First-principles data

| formula | symmetry | system | method | result | observed |
|---|---|---|---|---|---|
| Sr$_{2}$Cu$_{2}$O$_{5}$ | Pbam | - | r2SCAN | S$_{vib}$(50 K) 11.7 J/(mol K); S$_{vib}$(100 K) 53.1 J/(mol K); S$_{vib}$(200 K) 140.4 J/(mol K); S$_{vib}$(298 K) 210.6 J/(mol K); S$_{vib}$(600 K) 352.8 J/(mol K); S$_{vib}$(1000 K) 464.4 J/(mol K) | - |
| Ca$_{2}$Au$_{7}$Zn$_{12}$ | P$\bar{6}$ | - | r2SCAN | E$_{hull}$ 0.0 meV atom⁻¹; E$_{coh}$ 2.55 eV per atom; DOS at the Fermi level 0.34 per eV per atom; Sommerfeld constant without mass enhancement 17.0 mJ/(mol K²); theoretical density 10.14 g/cm3; spin-orbit-corrected formation energy per atom -0.385 eV per atom | - |
| CoTe$_{2}$ | P6$_{3}$mc | - | r²SCAN+rVV10 | E$_{hull}$ 35 meV atom⁻¹; E$_{coh}$ 3.49 eV per atom; DOS at the Fermi level 0.44 per eV per atom; Sommerfeld constant without mass enhancement 3.15 mJ/(mol K²); theoretical density 7.56 g/cm3; spin-orbit-corrected formation energy per atom -0.156 eV per atom | CoTe2 (Pnnm): Sommerfeld coefficient = 12.45 mJ/(mol K²) (below 7 K, from the heat capacity, on a single crystal), formation enthalpy = -19.5 kcal/mol, or -0.282 eV/atom (measured at 603-723 K, corrected to 298 K with estimated heat capacity change, emf cell); CoTe2 (marcasite, Pnnm): cohesive energy = 3.1 eV per atom (atomization enthalpy at 298 K, emf cell), density = 8 g/cm³ (from X-ray cell) |
| Ba$_{2}$CuAg | Amm2 | - | r2SCAN | E$_{hull}$ 48 meV atom⁻¹; E$_{coh}$ 2.81 eV per atom; DOS at the Fermi level 0.75 per eV per atom; Sommerfeld constant without mass enhancement 7.04 mJ/(mol K²); theoretical density 5.34 g/cm3 | - |
| Ni3Al with Au on 6 of 15 Ni sites | - | - | r2SCAN | relative formation volume ΔV$_{f}$/V$_{elements}$ -6.04 %; formation enthalpy ΔH$_{f}$ -0.3331 eV/atom; energy relative to competing phases 0.0449 eV/atom | - |
| Pt$_{2}$Te$_{3}$ | R$\bar{3}$m | - | r²SCAN+rVV10 | S$_{vib}$(50 K) 26.5 J/(mol K); S$_{vib}$(100 K) 77.5 J/(mol K); S$_{vib}$(200 K) 152.0 J/(mol K); S$_{vib}$(298 K) 199.0 J/(mol K); S$_{vib}$(600 K) 284.5 J/(mol K); S$_{vib}$(1000 K) 348.0 J/(mol K) | - |
| orthorhombic perovskite CaRuO$_{3}$ | - | - | PBEsol+DMFT | Sommerfeld coefficient γ 39.150 mJ/(mol K²) | Sommerfeld coefficient = 84 mJ/(mol K²) (polycrystal, specific heat) |
| NiIn with 6 of 12 Ni atoms replaced by Cu and 6 of 12 In atoms by Sn | - | - | r2SCAN | relative formation volume ΔV$_{f}$/V$_{elements}$ -6.46 %; formation enthalpy ΔH$_{f}$ -0.151 eV/atom; energy relative to competing phases 0.0069 eV/atom | - |
| HfZr$_{8}$Co$_{2}$ | P$\bar{1}$ | - | r2SCAN | E$_{hull}$ 110 meV atom⁻¹; E$_{coh}$ 5.60 eV per atom; DOS at the Fermi level 0.93 per eV per atom; Sommerfeld constant without mass enhancement 24.0 mJ/(mol K²); theoretical density 7.43 g/cm3; spin-orbit-corrected formation energy per atom -0.026 eV per atom | - |
| TiTaMoCo | Imm2 | - | PBEsol+DMFT | Sommerfeld coefficient γ 22.088 mJ/(mol K²) | - |
| Zr$_{2}$Ni$_{4}$GaSb | P$\bar{3}$m1 | -2% uniaxial strain along [1-100] | PBEsol+DMFT | Sommerfeld coefficient γ 11.864 mJ/(mol K²) | - |
| NiSc6Se5 | C2/m | - | r2SCAN | E$_{hull}$ 0.0 meV atom⁻¹; E$_{coh}$ 5.08 eV per atom; DOS at the Fermi level 0.23 per eV per atom; Sommerfeld constant without mass enhancement 6.6 mJ/(mol K²); theoretical density 4.90 g/cm3 | - |